Computed values

| Crystal | Space group | Case | expt. | Functional | Remark | Result |
|---|---|---|---|---|---|---|
| BaZn(BO3)F | P-6, #174 | (11-22) slab, top layer O, then BaZnBF, from the bulk band edges | - | HSE06 hybrid DFT | - | surface electron affinity χ 1.48 eV |
| TlCdBr3 | Pnma | (101) surface, ending in Tl over Br, Tl, Br, Br and Cd, from the bulk band edges | - | r2SCAN+rVV10 | - | surface electron affinity χ 2.00 eV |
| CuCrZrS4 | Imma, #74 | (001) slab, top layer 2 S, then 2 Zr, from the bulk band edges | - | HSE06 hybrid DFT | - | surface electron affinity χ 4.96 eV |
| beta-BiF3 | - | (001) slab, top layer 2 F, then F, from the bulk band edges | - | HSE06 hybrid DFT | - | surface electron affinity χ 2.03 eV |
| Bi3InSb2Te9 | - | freestanding sheet | - | MS1 | doubtful | electron affinity χ 4.49 eV |
| GaSF | Pnnm, #58 | freestanding sheet, 2 ML | - | DFT-LDA | - | surface electron affinity χ 5.31 eV |
| hexagonal Gd2O2S | P-3m1 | (11-20) surface, 5.7 Å film | - | DFT (PBEsol) | - | surface electron affinity χ 2.49 eV |
| C22H24CuN4O4 | P-1 | (111) surface, ending in H over half a plane of H, half a plane of H and NH, from the bulk band edges | - | r2SCAN+rVV10 | - | surface electron affinity χ 2.74 eV |
| Sr3MoN4 | C2/c | (110) surface, ending in half a plane of N over N, from the bulk band edges | - | HSE06 hybrid DFT | - | surface electron affinity χ 1.98 eV |
| ordered Cd0.8Zn0.2Te | Cm, #8 | (010) slab, 9.0 Å thick layer | - | N12 | - | surface electron affinity χ 3.55 eV |
| K(H2SO4)(HSO4) | P21/c | (010) surface, ending in 2 O over half a plane of K and S, from the bulk band edges | - | r2SCAN meta-GGA | - | surface electron affinity χ 1.03 eV |
| Ga4NbO8 | C2/m, #12 | (20-1) slab, top layer O, then Ga, from the bulk band edges | - | HSE06 hybrid DFT | - | surface electron affinity χ 4.93 eV |
| La3YO6 | Ia-3, #206 | (110) slab, top layer LaO3, then 2 La, from the bulk band edges | - | HSE06 hybrid DFT | - | surface electron affinity χ 0.18 eV |
| C13H10CdFNO5 | P-1, #2 | (001) slab, top layer H, then CHF, 2 C and 2 C, from the bulk band edges | - | HSE06 hybrid DFT | - | surface electron affinity χ 2.31 eV |
| skutterudite Co2Ge3S3 | R-3 | (11-20) surface, ending in half a plane of S over Ge, from the bulk band edges | - | r2SCAN meta-GGA | - | surface electron affinity χ 4.01 eV |
| ordered Cd0.5Zn0.5S0.5Se0.5 | Pmn21, #31 | (100) slab, 6.1 Å thick layer | - | PBEsol+D3(BJ) | - | surface electron affinity χ 3.73 eV |
| HfZr2S3Te3 | P1 | sheet, 2 layers | - | r2SCAN+D3(BJ) | - | surface electron affinity χ 5.05 eV |
| pyrite-type PdN2 | - | (110) slab, 3.4 Å thick layer | - | r2SCAN meta-GGA | - | surface electron affinity χ 4.62 eV |
| KSn2Cl5 | I4/mcm, #140 | (102) slab, top layer Sn, then Cl, from the bulk band edges | - | r2SCAN+rVV10 | - | surface electron affinity χ 3.10 eV |
| Ag2Cu2O3 | I41/amd, #141 | (112) slab, top layer half a layer of AgCuO2, then AgCuO, from the bulk band edges | - | HSE06 hybrid DFT | - | surface electron affinity χ 3.95 eV |
| Sr2CoN2 | I4/mmm, #139 | (110) slab, top layer Sr2CoN2, then Sr2CoN2, from the bulk band edges | - | r2SCAN meta-GGA | - | surface electron affinity χ 2.92 eV |
| NaLuS2 | R-3m, #166 | (0001) slab, top layer half a layer of Na, then S, from the bulk band edges | - | HSE06 hybrid DFT | - | surface electron affinity χ 0.22 eV |
| K4CdCl6 | R-3c, #167 | (10-11) slab, top layer Cl, then half a layer of K and K, from the bulk band edges | - | r2SCAN+rVV10 | - | surface electron affinity χ 1.51 eV |
| AgCuAl2S4 | I-42m, #121 | (100) slab, 13.3 Å thick layer | - | r2SCAN meta-GGA | - | surface electron affinity χ 4.96 eV |
| orthorhombic GeS | - | (100) slab, top layer Ge, then S, from the bulk band edges | GeS (Pnma): surface electron affinity 4.11 eV (photoemission ionisation energy minus band gap) | HSE06 hybrid DFT | - | surface electron affinity χ 3.42 eV |
| ordered Mg0.25Cd0.75S0.75Se0.25 | P3m1, #156 | (11-20) slab, 10.4 Å thick layer | - | HSE06 hybrid DFT | - | surface electron affinity χ 3.77 eV |
| CuSbS2 | C2/c, #15 | (110) slab, 4.9 Å thick layer | CuSbS2 (Pnma): surface electron affinity 3.43 eV (XPS) | r2SCAN meta-GGA | - | surface electron affinity χ 4.21 eV |
| wolframite-type InVO4 | P2/c | (010) surface, ending in 2 O over V, from the bulk band edges | - | r2SCAN meta-GGA | - | surface electron affinity χ 5.53 eV |
| YAgSn2Se4 | P2/m, #10 | (100) slab, top layer half a layer of AgSn, then 2 Se, from the bulk band edges | - | r2SCAN+rVV10 | - | surface electron affinity χ 3.29 eV |
| C3H4KN3OS3 | P-1, #2 | (101) slab, top layer KH, then 2 O, S, H and KC6H6N5S2, from the bulk band edges | - | HSE06 hybrid DFT | - | surface electron affinity χ 2.90 eV |
| Ba2SnS3F2 | Pnma, #62 | (011) slab, top layer Ba, then S, from the bulk band edges | - | HSE06 hybrid DFT | - | surface electron affinity χ 2.15 eV |
| Sr4BiSbO | I4mm | (110) surface, ending in half a plane of Sr over Sr2BiSbO, from the bulk band edges | - | HSE06 hybrid DFT | - | surface electron affinity χ 1.05 eV |